Simulation summary

Mn<sub>6</sub>BaO<sub>12</sub> (C2/m)
functional: r²SCAN+U
calculated density: 5.17 g/cc
signed distance to the hull of all other phases (positive above): -4 meV/atom

Be<sub>2</sub>ZnTe<sub>3</sub> (Cc)
functional: AMSET without the carriers' screening of phonons (r²SCAN's bands fitted to HSE06's, with spin-orbit coupling)
POP share of the total hole scattering rate at 600 K (pure crystal): 92 %
thermoelectric power factor (PF) anisotropy ratio, best/worst axis, with hole doping optimized for the best axis (AMSET, T = 600 K): 1.0
doping-optimised p-type AMSET power factor along the most favourable axis at 600 K: 16.6 μW/(cm K²)
AMSET electrical conductivity at 600 K for a hole concentration of 10¹⁹ cm⁻³: 73 S/cm
hole mobility at p = 10¹⁹ cm⁻³ and 600 K (AMSET): 45 cm²/Vs

IrLaAs<sub>2</sub> (Cmcm)
functional: HSE
computed band gap with SOC: 0.00 eV

Pb4S2SeTe (R-3m), R-3m order with 20% unlike pairs
functional: SevenNet-0 (machine-learned potential)
cell volume per atom: 29.8 Å3/atom

CdEu<sub>4</sub>Ba (P4/mmm), lattice fixed to that of BaEu<sub>4</sub>Y
functional: r²SCAN
remark: doubtful: it relaxed to a cell whose proportions differ from the given one's by over 8%
magnetization M: 5.12 μ_B/atom

C<sub>5</sub>H<sub>13</sub>N<sub>3</sub>O<sub>4</sub>S (P-1)
functional: r²SCAN+rVV10
conduction-band effective mass at 2° from the a axis: 1.8 m_e
conduction-band effective mass 14° off the ac-plane normal: 18 m_e

BaK<sub>4</sub>Br<sub>6</sub> (Cmcm)
functional: HSE
ε<sub>∞</sub>: 2.64
optical index n: 1.62
birefringence δ: 0.026
below-bandgap Fresnel reflectance: 0.057
electronic polarizability volume: 32.9 Å³ per formula unit

NbSnS2Se2 (P-6m2)
functional: LDA
lowest zone-center optical phonon frequency (negative if imaginary): 38.51 cm-1

HgCd3S4 (P-43m)
functional: r²SCAN+rVV10 and r²SCAN
remark: signs depend on the cell's orientation
piezoelectric strain tensor component d<sub>14</sub>: 18.4 pC/N

InScTe<sub>3</sub> (Cmc2<sub>1</sub>)
functional: r²SCAN+SOC
remark: The undoped crystal's own electrons and holes change the coefficient by 10 μV/K or more up to 10¹⁸ per cm³ at 600 K and up to 10¹⁹ at 900 K, and the second set's often at heavier doping and lower temperature too. Those values hang on the gap, and on giving electrons and holes the same relaxation time. r2SCAN usually makes a gap too narrow. HSE06 gives these bands a gap of 0.86 eV
Seebeck coefficient S (undoped, DOS scattering, 300 K): 730 μV/K
Seebeck coefficient S (undoped, DOS scattering, 600 K): 342 μV/K
Seebeck coefficient S (undoped, DOS scattering, 900 K): 222 μV/K

ZrB (R-3m)
functional: r²SCAN
minimum over directions of the phonon-limited resistivity ρ at 300 K (r2SCAN, with SOC correction if any): 12.89 μΩ cm

monoclinic ZrO2 (P21/c), Ca on Zr's site next to Ti on Zr's site
functional: r²SCAN
remark: the host may rearrange around Ca_Zr–Ti_Zr(0); the host may rearrange around Ca_Zr(0)
pairing energy (energy released on pairing) for Ca<sub>Zr</sub><sup>0</sup> + Ti<sub>Zr</sub><sup>0</sup> → (Ca<sub>Zr</sub>–Ti<sub>Zr</sub>)<sup>0</sup>: 0.51 eV

ScSeO<sub>4</sub> (Pc)
functional: r²SCAN shifted to the HSE06 gap
n(0): 1.84
ε<sub>∞</sub>: 3.40
real part of the complex refractive index at 589 nm: 1.88
optical birefringence (λ → ∞): 0.032
birefringence value (Δn) at λ = 589 nm: 0.036
Abbe number: 36

C<sub>6</sub>H<sub>8</sub>N<sub>2</sub>O<sub>2</sub> (P-1)
functional: r²SCAN+rVV10
effective mass of holes in a direction inclined at 7° to [01−1]: 2.7 m_e
hole effective mass m<sub>h</sub>* at 23° from the b* axis: 3.8 m_e
hole effective mass m<sub>h</sub>* at 2° from [100]: 18 m_e

Ir<sub>5</sub>TaV<sub>4</sub> (P4/mmm)
functional: MACE-MPA-0 (machine-learned potential)
cell volume per atom: 14.3 Å3/atom

amorphous Ti30Mg28Zr23N19
functional: r²SCAN
remark: a learned potential made the glass; some cells are partly ordered; this method failed its lab check
thermal conductivity κ at 600 K: 7.20 W m⁻¹ K⁻¹

zinc-blende InSb (F-43m)
functional: LDA
remark: without LO-TO splitting
highest Γ-point phonon frequency: 179 cm-1
experiment: highest zone-centre phonon = 180 cm⁻¹ (zinc blende, Raman spectroscopy)

AuNb<sub>8</sub> (110) (I4/mmm), t<sub>film</sub> = 6.8 Å
functional: GGA-PBEsol
work function Φ: 4.62 eV

Rh<sub>5</sub>LaP<sub>3</sub> (Cmcm)
functional: r²SCAN
density of states at the Fermi level: 0.45 per eV per atom

Zr<sub>2</sub>LiN<sub>3</sub> (Cmcm)
functional: HSE
computed band-gap energy: 1.35 eV

ZrScSeS (R3m)
functional: r²SCAN
orbital-resolved DOS at E<sub>F</sub> for Sc 3d (eV⁻¹ per Sc atom): 1.56
orbital-resolved DOS at E<sub>F</sub> for Zr 4d (eV⁻¹ per Zr atom): 1.10
orbital-resolved DOS at E<sub>F</sub> for Se 4p (eV⁻¹ per Se atom): 0.077
orbital-resolved DOS at E<sub>F</sub> for S 3p (eV⁻¹ per S atom): 0.13

Y<sub>2</sub>ErHoN<sub>4</sub> (P2/m)
functional: HSE
remark: 4f levels left out
computed minimum direct band gap: 1.01 eV

GaSe<sub>2</sub> (P-1)
functional: r²SCAN+rVV10
V<sub>zz</sub>(Ga): -5.53 ×10²¹ V/m²
asymmetry parameter of the electric field gradient at Ga: 0.51
Ga NQCC (absolute value): 22.9 MHz
position of the highest-frequency peak in the gallium NQR spectrum: 11.9 MHz

BaSrIn2Cl6 (R3)
functional: r²SCAN+rVV10
distance between the nearest indium and chlorine atoms: 2.87 Å
distance between the nearest strontium and chlorine atoms: 2.89 Å
distance between the nearest barium and chlorine atoms: 3.03 Å